Computed values

When γ-lithium iron(III) oxide (LiFeO2) is calculated with harmonic phonons (r²SCAN+U, with PBE+U's Born charges), the first phononic bandgap edge ratio f_upper/f_lower from r2SCAN+U (1 when there is no gap) is 1, the zero-point energy (r2SCAN+U) is 67.3 meV atom⁻¹, the lattice vibrational entropy at 298 K from r²SCAN+U harmonic phonons is 66.8 J/(mol K) and the r2SCAN+U harmonic constant-volume heat capacity at 298 K is 76.4 J/(mol K). In the lab, LiFeO2 (alloy, Fm-3m) shows a standard entropy of 75.32 J/(mol K) (298.15 K, National Bureau of Standards selected value). In the lab, LiFeO2 (phase not stated) shows a heat capacity of 82.64 J/(mol K) (296.01 K). We ran PBEsol, quasi-harmonic to first order, at constant pressure on NaZnSb (space group P4/nmm) and found that its heat capacity at constant pressure at 300 K by PBEsol is 75.6 J/(mol K).